Simulation summary

Compound; Space group; Method; Result; experiment
As2S3; C2/m, #12; r²SCAN+rVV10; "bandgap pressure coefficient αP 16.5 meV/GPa; calculated dE_g/d ln V -0.30 eV; calculated volume deformation potential of the minimum direct band gap 0.55 eV; hydrostatic bulk modulus 18.4 GPa"; "As2S3 (P21/c): pressure slope of the gap -140 meV/GPa (from the optical gap); As2S3 (monoclinic alpha (orpiment), P21/c): bulk modulus 13.3 GPa (300 K, high-pressure powder XRD)"
Mg2CrO5B; Pbam, #55; r²SCAN+U; "bandgap pressure coefficient αP 9.6 meV/GPa; calculated dE_g/d ln V -1.67 eV; calculated volume deformation potential of the minimum direct band gap -2.23 eV; logarithmic derivative of the magnetic moment with respect to volume 0.20; hydrostatic bulk modulus 173 GPa"; -